First-principles data

Crystal	Symmetry	System	experiment	Theory	Remark	Result
D03 Fe3Si(111)/trigonal La2O2Se(0001)	-	-	-	r2SCAN+rVV10	this method failed a lab check: work of separation	work of separation per unit area 2.51 J/m²
Pd6Sn2Te	P-62m, No. 189	-	-	DFT-r2SCAN	metallic, and in good metals electrons carry most of the heat	K/G 3.77; longitudinal wave velocity 4.13 km/s; shear sound velocity 1.83 km/s; average sound speed v_avg 2.06 km/s; ΘD 237 K; minimum lattice contribution to the thermal conductivity 0.65 W/m·K
K2NiZr2F12·6H2O	P21/c	-	-	r2SCAN+U	-	Ni quadrupolar coupling magnitude 6.54 MHz; max. NQR freq. (Ni) 3.62 MHz; zirconium electric field gradient (Vzz) 5.97 ×10²¹ V/m²; η of the EFG at Zr 0.84; Zr quadrupolar coupling magnitude 25.4 MHz; max. NQR freq. (Zr) 6.89 MHz
CsBi2Br7	P-1	-	-	r2SCAN+rVV10	-	11 component of the elastic stiffness tensor in Voigt notation 22.1 GPa; 12 component of the elastic stiffness tensor in Voigt notation 10.7 GPa; 13 component of the elastic stiffness tensor in Voigt notation 11.9 GPa; 22 component of the elastic stiffness tensor in Voigt notation 24.9 GPa; 23 component of the elastic stiffness tensor in Voigt notation 11.5 GPa; 33 component of the elastic stiffness tensor in Voigt notation 27.3 GPa
C-type scandia	-	lutetium atom occupying a scandium lattice site (site 1 of 2), site fraction 1/16	-	DFT-r2SCAN	-	lattice parameter a 9.869 Å; doped-site bond distance d_avg, averaged over the 6 nearest neighbours 2.199 Å; lattice volume change on a per-atom basis 1.017 %
monoclinic zirconium dioxide	-	defect pair of a calcium atom occupying a zirconium lattice site and a strontium atom occupying a zirconium lattice site	-	DFT-HSE06	-	metastable trap level Et − Ev (3-/4-) 1.70 eV; metastable trap depth Ec − Et (3-/4-) 3.50 eV
STO (SrTiO3)	P4mm, No. 99	missing strontium atom	-	r2SCAN with HSE06 band edges	By its imaginary polar vibration the perfect crystal would distort at 0 K, and these numbers are for the undistorted form	trap level Et − Ev (2+/1+) 0.39 eV; trap depth Ec − Et (2+/1+) 2.97 eV
AlBa2S5Sb	Pnma, No. 62	-	-	r2SCAN+rVV10	-	Al quadrupolar coupling magnitude 5.66 MHz; max. NQR freq. (Al) 1.52 MHz; antimony electric field gradient (Vzz) -24.7 ×10²¹ V/m²; η of the EFG at Sb 0.44; Sb quadrupolar coupling magnitude 324 MHz; max. NQR freq. (Sb) 93.8 MHz
WSe2	P63/mmc	H migration by the interstitial mechanism, bulk 2H, charge +1	-	DFT-r2SCAN	-	ΔEm for migration in the (0 0 1) plane 1.03 eV; upper-bound migration barrier for 3D percolation 1.36 eV
CoPd5Te	P4/mmm, No. 123	-	-	DFT-r2SCAN	-	shear modulus G 50 GPa; modulus of elasticity in tension 134 GPa
CsCl-type HgMn	-	-	-	DFT-r2SCAN	-	reflectance at 450 nm 54 %; reflectance at 550 nm 36 %; reflectance at 633 nm 49 %; reflectance at 650 nm 53 %
Ag2In2Mg	P-3m1, No. 164	-	-	DFT-r2SCAN	-	reflectance at 450 nm 74 %; reflectance at 550 nm 71 %; reflectance at 633 nm 64 %; reflectance at 650 nm 63 %
NaORb5STe	P4mm, No. 99	-	-	evGW0@r2SCAN	-	calculated minimum direct energy gap 2.467 eV
Se4TeZn5	I-4m2, No. 119	-	-	DFT-r2SCAN	signs depend on the cell's orientation	electronic EO coefficient r51^el 2.49 pm/V; electronic EO coefficient r13^el 2.48 pm/V
titanium monotelluride (TiTe)	P-6m2, No. 187	-	-	DFT-r2SCAN	-	titanium electric field gradient (Vzz) 0.32 ×10²¹ V/m²; η of the EFG at Ti 0.00; Ti quadrupolar coupling magnitude 1.88 MHz; max. NQR freq. (Ti) 0.404 MHz; tellurium electric field gradient (Vzz) 0.97 ×10²¹ V/m²; η of the EFG at Te 0.00
BiInNa2S4	P2/m, No. 10	-	-	DFT-r2SCAN	-	electron effective mass mn* (density of states) 0.32 m_0; conduction band effective density of states Nc at room temperature 4.5e+18 cm⁻³; energy separation between the two lowest conduction bands 0.72 eV; mh* 0.99 m_0; valence-band density-of-states effective mass 2.1 m_0; valence-band effective DOS at room temperature 7.7e+19 cm⁻³
Ag2MgZn	Fm-3m, No. 225	-	volume = 16.78 Å³/atom (diffraction)	PET-OMAD-S (machine-learned potential)	-	cell volume per atom 16.2 Å³ per atom
LiYbO2	I41/amd	-	-	DFT-r2SCAN	without LO-TO splitting	highest Γ-point phonon frequency 515 cm-1
CeN2NpSb	I4mm, No. 107	-	-	DFT-r2SCAN	-	E_f -1.45 eV atom⁻¹
BaAgBi	P-6m2	(11-20) surface, 4.9 Å film	-	DFT-HSE06	-	surface electron affinity 2.65 eV
Ag5Mg	P-62m, No. 189	-	-	DFT-r2SCAN	-	real dielectric function ε1(633 nm) -21; absorptive part ε2 of the complex permittivity for 633 nm light 5.1
C10H10Li2O8S2	P2_1/c, No. 14	-	-	r2SCAN+rVV10	-	44 component of the elastic stiffness tensor in Voigt notation 10.1 GPa; 55 component of the elastic stiffness tensor in Voigt notation 6.3 GPa; 66 component of the elastic stiffness tensor in Voigt notation 6.2 GPa; 15 component of the elastic stiffness tensor in Voigt notation 14.1 GPa; 25 component of the elastic stiffness tensor in Voigt notation 3.6 GPa; 35 component of the elastic stiffness tensor in Voigt notation -3.7 GPa
tetragonal InGaSb2(112) [zincblende (110)]/orthorhombic Sc2S3(001)	-	-	-	r2SCAN+rVV10	-	work of separation per unit area 0.39 J/m²; d_min (film–substrate) 2.68 Å; interface dipole potential -0.05 eV
half-Heusler AuSnY	-	-	-	DFT-r2SCAN	-	ΔE_hull 0.0 meV atom⁻¹; atomization energy per atom 4.56 eV atom⁻¹; mass density 8.95 g/cm^3; E_form (SOC) -0.989 eV atom⁻¹